First-principles data

tetragonal Ba₂Sr₄AlSiO₉F [I4̄]
functional: an estimate of Ce³⁺'s light (r2SCAN+U ΔSCF and a learned potential's force constants, scaled to measurement)
estimated Ce³⁺ 5d→4f emission energy: 2.84 eV

orthorhombic Sr₂CaAlO₄F [Ima2]
functional: an estimate of Ce³⁺'s light (PBEsol ΔSCF and a learned potential's force constants, scaled to measurement)
estimated Ce³⁺ 5d→4f emission energy: 2.98 eV